Computed values

[PBEsol] NbIr3 (P63/mmc), on the lattice of WIr3 (remark: doubtful): N(E) within ~0.2 eV of E_F = 0.339 states/eV per atom
[HSE06+D3] CaIn2SbAs (P-3m1): ΔE_f = -0.6 eV/atom
[HSE06] Tb16B4Br23 (C2/m) (remark: 4f levels left out): calculated single-spin-channel band gap = 0.31 eV
[r2SCAN] Mo2InCuO8 (C2/c): hole effective mass at 4° from the normal to the bc plane = 1.4 m_e, effective hole mass along a direction tilted 4° from the c axis = 5.1 m_e, m*_h,b = 8.3 m_e
[r2SCAN+rVV10] AgRb2Cl3 (Pnma): K_0 = 21 GPa; vs measured: bulk modulus 19.5 GPa (single crystal, 293 K, single-crystal X-ray diffraction in a diamond anvil cell)
[r2SCAN+U] VMgP2O7 (P-1): average net Bader charge per Mg atom = 1.79 e, average net Bader charge per V atom = 1.59 e, average net Bader charge per P atom = 3.91 e, average net Bader charge per O atom = -1.60 e
[r2SCAN+U] CdCu2O4 (I4_1/a): ρ_calc = 6.75 g cm⁻³, signed distance to the hull of all other phases (positive above) = -3 meV per atom
[r2SCAN+rVV10] Ca3Te2S (P-3m1), at 600 K: cutoff frequency for 50% of the phonon heat transport = 51 cm⁻¹, cutoff frequency for 90% of the phonon heat transport = 141 cm⁻¹